First-principles data

When Rb$_3$CePu$_3$S$_8$ [R-3m, rhombohedral] is calculated with r2SCAN+rVV10, the net spin moment is 1.00 μ_B/atom.

We ran DFT (r2SCAN) on Fe$_4$NiPt [Pmmm, orthorhombic] and found that its net spin moment is 2.17 μ_B/atom.

We ran DFT (r2SCAN) on La13Gd3O24 [P1] and found that its net spin moment is 0.17 μ_B/atom.

When praseodymium tetraboride (PrB$_4$) [P4/mbm, tetragonal] is calculated with DFT (r2SCAN) (remark: 4f moments left out), the net spin moment is 0.00 μ_B/atom. Measurements on it find a saturation moment per atom of 0.42 μB (magnetization).

When GdH3 [P63/mmc] is calculated with DFT (r2SCAN), the net spin moment is 0.00 μ_B/atom.

When iron oxychloride (FeOCl) [Pca2$_1$, orthorhombic] is calculated with r2SCAN+U, the net spin moment is 0.00 μ_B/atom.

We ran LDA+U on CoI$_2$O$_6$ [P2$_1$, monoclinic] and found that its net spin moment is 0.33 μ_B/atom.

When CaCo$_2$H$_6$ [P6/mmm, hexagonal] is calculated with DFT (r2SCAN), the net spin moment is 0.28 μ_B/atom.

We ran rev-vdW-DF2 on Na$_5$Sn$_2$ [R-3m, rhombohedral] and found that its net spin moment is 0.00 μ_B/atom.

We ran DFT (r2SCAN) on VGe2 [Fddd] and found that its net spin moment is 0.06 μ_B/atom.

We ran DFT (r2SCAN) on FeRh$_7$Be$_4$Al$_4$ [P-43m, cubic] (remark: the magnetic order is undecided) and found that its net spin moment is 0.18 μ_B/atom.

We ran r2SCAN+rVV10 on Ba$_2$InO [Cmcm, orthorhombic] and found that its net spin moment is 0.00 μ_B/atom.